{"compound": "tetragonal Ti2CuAl5", "space_group": "P4/mmm, No. 123", "system": "temperature: 300", "method": "self-consistent phonons (a learned potential corrected by PBEsol, on DFT's structure as the potential relaxed it when warm)", "SCPH phonon entropy at room temperature using a machine-learned potential corrected to PBEsol [J/(mol K)]": 188.0, "onset temperature of dynamic stability by SCPH using a PBEsol-corrected machine-learning potential [K]": 0.0}
{"compound": "CsTe4", "space_group": "P21/c", "method": "a learned potential, harmonic, on a structure that the potential relaxed and DFT didn't", "upper-to-lower edge frequency ratio of the lowest phonon band gap (machine-learning potential, 1 if no gap)": 1.22, "MLIP zero-point energy E_ZPE [meV/atom]": 15.0, "vibrational entropy at 298 K by a learned potential [J/(mol K)]": 271.5}
{"compound": "monoclinic KBS2", "space_group": "C2/c, No. 15", "method": "r²SCAN+rVV10, harmonic, at constant volume", "lattice specific heat at 298 K in the harmonic approximation (r2SCAN) [J/(mol K)]": 80.8}
{"compound": "monoclinic Li3Cu2SbO6", "space_group": "C2/c, No. 15", "method": "r²SCAN, harmonic", "ω_upper/ω_lower of the lowest phonon gap (r2SCAN, 1 if none)": 1, "vibrational zero-point energy at the r²SCAN level [meV/atom]": 64.6, "phonon entropy at 298 K calculated with r2SCAN [J/(mol K)]": 226}
{"compound": "Ag", "method": "PBEsol", "average linear CTE at room temperature [ppm/°C]": 16.70, "average Grüneisen parameter at room temperature": 2.450, "constant-pressure heat capacity (Cp) at room temperature [J/(mol K)]": 25.32, "S(298.15 K) [J/(mol K)]": 41.35, "observed": "linear thermal expansion coefficient = 19 10⁻⁶/K (at STP), Grüneisen parameter = 2.4 (close-packed), heat capacity = 25.3 J/(mol K) (bulk), standard entropy = 10.2 cal/(mol K) (fcc)"}
{"compound": "tetragonal LiWSbO6", "space_group": "P42nm, No. 102", "method": "a learned potential, harmonic, at constant volume, on a structure that the potential relaxed and DFT didn't", "harmonic phonon heat capacity at 298 K calculated with a machine-learned potential [J/(mol K)]": 162.0}
{"compound": "rhombohedral ordered Ge0.125Si0.875", "space_group": "R3m, No. 160", "method": "PET-OMAD-S (machine-learned potential)", "S(298.15 K) [J/(mol K)]": 21.38}
{"compound": "L12 TaRh3", "method": "PET-OMAD-S (machine-learned potential)", "average linear CTE at room temperature [ppm/°C]": 7.235, "average Grüneisen parameter at room temperature": 2.111, "constant-pressure heat capacity (Cp) at room temperature [J/(mol K)]": 95.56, "S(298.15 K) [J/(mol K)]": 127.24}
{"compound": "B2 YTl", "method": "LDA", "average linear CTE at room temperature [ppm/°C]": 15.26, "average Grüneisen parameter at room temperature": 1.944, "constant-pressure heat capacity (Cp) at room temperature [J/(mol K)]": 51.14, "S(298.15 K) [J/(mol K)]": 97.38}
{"compound": "rock-salt YAs", "space_group": "Fm-3m, No. 225", "method": "PBEsol", "constant-pressure heat capacity (Cp) at room temperature [J/(mol K)]": 48.32, "S(298.15 K) [J/(mol K)]": 67.30}
{"compound": "trigonal CoCuAl3", "space_group": "P3m1, No. 156", "method": "PBEsol", "minimum optical phonon frequency ω_min at the Γ point (imaginary modes negative) [cm-1]": 182.2, "average linear CTE at room temperature [ppm/°C]": 10.27, "α_⊥c(300 K) [ppm/°C]": 11.33, "linear thermal expansion coefficient parallel to the c axis at room temperature [ppm/°C]": 8.159, "average Grüneisen parameter at room temperature": 1.541, "constant-pressure heat capacity (Cp) at room temperature [J/(mol K)]": 112.60}
{"compound": "zhangpeishanite (BaFCl)", "system": "at 1.5 GPa", "method": "PBEsol", "S(298.15 K) [J/(mol K)]": 103.26}
{"compound": "In4Sb3P", "space_group": "P-43m", "method": "PET-OMAD-S (machine-learned potential)", "average linear CTE at room temperature [ppm/°C]": 5.815, "average Grüneisen parameter at room temperature": 0.662, "constant-pressure heat capacity (Cp) at room temperature [J/(mol K)]": 191.60, "S(298.15 K) [J/(mol K)]": 334.80}
{"compound": "Li2CoO2F", "space_group": "P-3m1", "method": "r²SCAN+U, harmonic, at constant volume", "r2SCAN+U harmonic constant-volume heat capacity at 298 K [J/(mol K)]": 109.2}
{"compound": "WC-type TaC", "space_group": "P-6m2, No. 187", "method": "PET-OMAD-S (machine-learned potential)", "S(298.15 K) [J/(mol K)]": 43.52, "observed": "TaC (Fm-3m): standard entropy = 10.1 cal/(mol K) (298 K)"}
{"compound": "tetragonal NbVFe2Sb2", "space_group": "P-4m2, No. 115", "method": "PET-OMAD-S (machine-learned potential)", "average linear CTE at room temperature [ppm/°C]": 7.159, "average Grüneisen parameter at room temperature": 1.629, "constant-pressure heat capacity (Cp) at room temperature [J/(mol K)]": 138.72, "S(298.15 K) [J/(mol K)]": 171.78}
{"compound": "tetragonal Ca2Mg2Hg", "space_group": "I4/mmm, No. 139", "method": "PBEsol, harmonic", "ratio of upper to lower edge frequency of the lowest phonon band gap (PBEsol, 1 if no gap)": 1, "ZPE (PBEsol) [meV/atom]": 24.1, "S_vib (298 K, PBEsol) [J/(mol K)]": 202.5}
{"compound": "LiI", "space_group": "Fm-3m", "method": "PBEsol", "average linear CTE at room temperature [ppm/°C]": 45.70, "average Grüneisen parameter at room temperature": 2.018, "constant-pressure heat capacity (Cp) at room temperature [J/(mol K)]": 51.76, "S(298.15 K) [J/(mol K)]": 82.74, "observed": "linear thermal expansion coefficient = 59.4 10⁻⁶/K (300 K), Grüneisen parameter = 2.19 (NaCl structure, from thermal data), heat capacity = 51 J/(mol K) (298.15 K, evaluated compilation), standard entropy = 85.7 J/(mol K) (298 K)"}
{"compound": "hexagonal ThIr2Zn3", "space_group": "P6/mmm, No. 191", "system": "element: Zn", "method": "PBEsol, harmonic", "ratio of upper to lower edge frequency of the lowest phonon band gap (PBEsol, 1 if no gap)": 1.16, "ZPE (PBEsol) [meV/atom]": 24.1, "S_vib (298 K, PBEsol) [J/(mol K)]": 238.8, "PBEsol harmonic phonon heat capacity C_V at 298 K [J/(mol K)]": 144.0, "PBEsol zinc phonon band center [cm-1]": 167, "PBEsol rms displacement of Zn along one axis at 298 K [Å]": 0.083}
{"compound": "monoclinic SnAs2O7", "space_group": "C2, No. 5", "method": "r²SCAN, quasi-harmonic to first order, at constant pressure, with the electrons' part, if any", "C_p(300 K) from r2SCAN [J/(mol K)]": 178}
{"compound": "WC-type ZrS", "method": "PBEsol", "minimum optical phonon frequency ω_min at the Γ point (imaginary modes negative) [cm-1]": 318.9, "average linear CTE at room temperature [ppm/°C]": 6.702, "average Grüneisen parameter at room temperature": 1.445, "constant-pressure heat capacity (Cp) at room temperature [J/(mol K)]": 44.54, "S(298.15 K) [J/(mol K)]": 46.68}
{"compound": "alpha-B", "method": "PBEsol", "S(298.15 K) [J/(mol K)]": 5.288, "observed": "B (β-rhombohedral, R-3m): standard entropy = 5.9 J/(mol K) (single crystal, 298 K)"}
{"compound": "tetragonal NbB2", "space_group": "I41/amd, No. 141", "method": "PBEsol, quasi-harmonic to first order, at constant pressure", "isobaric heat capacity C_p at room temperature (PBEsol) [J/(mol K)]": 50.4, "observed": "NbB2 (hexagonal, P6/mmm): heat capacity = 48 J/(mol K)"}
{"compound": "orthorhombic CaPdHg2In2", "space_group": "Pmma, No. 51", "method": "PBEsol, quasi-harmonic to first order, at constant pressure, with the electrons' part, if any", "isobaric heat capacity C_p at room temperature (PBEsol) [J/(mol K)]": 154.8}